Calculated properties

NiCo3AgNb [R3m, No. 160], -0.75% biaxial strain in the (0001) plane
functional: MS0
net spin moment: 0.54 μB/atom

Ga4GeSb2Te [I-4, No. 82]
functional: HSE06+D3
net spin moment: 0.00 μB/atom

TiGdO3 [P63/mmc, No. 194]
functional: HSE
remark: doubtful: the run may have ended in a false, metastable or unconverged electronic or spin state
net spin moment: 1.40 μB/atom
measured: TiGdO3 (Pnma): saturation moment per atom = 1.2 μB (single crystal, magnetometry)

Ga2BaAs2 [P2/m, No. 10]
functional: r²SCAN
net spin moment: 0.00 μB/atom

NdNa3Br6 [R-3, No. 148]
functional: r²SCAN+rVV10
remark: 4f moments left out
net spin moment: 0.00 μB/atom

In2Mn2Ba [I4/mmm, No. 139]
functional: PBEsol+SOC
net spin moment: 0.00 μB/atom

TiFeBiPbO6 [Imm2, No. 44]
functional: r²SCAN+U
net spin moment: 0.00 μB/atom

VNb4Ta4 [I4/mmm, No. 139]
functional: r²SCAN
net spin moment: 0.00 μB/atom

BiKS2 [R-3m, No. 166]
functional: rev-vdW-DF2
net spin moment: 0.00 μB/atom

D022 VPt3 [I4/mmm]
functional: OFR2
net spin moment: 0.22 μB/atom
measured: saturation moment per atom = 0.025 μB (4.2 K, high-field magnetization to 150 kOe)

ordered Hf0.25Zr0.75 [P-6m2, No. 187]
functional: r²SCAN
net spin moment: 0.00 μB/atom

PtTi3O [I4/mcm, No. 140]
functional: r²SCAN
net spin moment: 0.21 μB/atom